La₂ZnIrO₆ in P2₁/c was studied in PBEsol+U (remark: without LO-TO splitting), where its highest optical phonon frequency at Γ equals 661 1/cm. Within MACE-MPA-0 (machine-learned potential), Al₃ScO₆ in R3̄ (remark: without LO-TO splitting) is found to have a highest optical phonon frequency at Γ of 771 1/cm. CdSnAsSb in Cc was studied in PBEsol (remark: without LO-TO splitting), where its highest optical phonon frequency at Γ equals 214 1/cm. rhombohedral BS was studied in r2SCAN+D3(BJ) (remark: without LO-TO splitting), where its highest optical phonon frequency at Γ equals 1050 1/cm. As measured, it has a highest zone-centre phonon of 1047 cm⁻¹ (rhombohedral, gamma-GaS type, powder, 300 K, Raman spectroscopy). Within PET-OMat-S (machine-learned potential), Co2In3 in P-3m1 (remark: without LO-TO splitting) is found to have a highest optical phonon frequency at Γ of 216 1/cm. Within PBEsol, VWPt2 in Cmmm (remark: without LO-TO splitting) is found to have a highest optical phonon frequency at Γ of 221 1/cm. Within r²SCAN, 4H-ZnS in P6₃mc (remark: without LO-TO splitting) is found to have a highest optical phonon frequency at Γ of 340 1/cm. Experimentally, ZnS (F-43m) has a highest zone-centre phonon of 277 cm⁻¹ (Raman scattering at room temperature). Within PBEsol, PtAu15 in P-6m2 (remark: without LO-TO splitting) is found to have a highest optical phonon frequency at Γ of 156 1/cm. Zr₃GeAs in Cmcm was studied in PBEsol (remark: without LO-TO splitting), where its highest optical phonon frequency at Γ equals 351 1/cm. VAu₄ in I4/m was studied in r²SCAN (remark: without LO-TO splitting), where its highest optical phonon frequency at Γ equals 190 1/cm. Within r²SCAN, Cu6TaNbSe8 in F-43m (remark: without LO-TO splitting) is found to have a highest optical phonon frequency at Γ of 319 1/cm. CdZn2Te3 in P31m was studied in PET-OMat-S (machine-learned potential) (remark: without LO-TO splitting), where its highest optical phonon frequency at Γ equals 172 1/cm.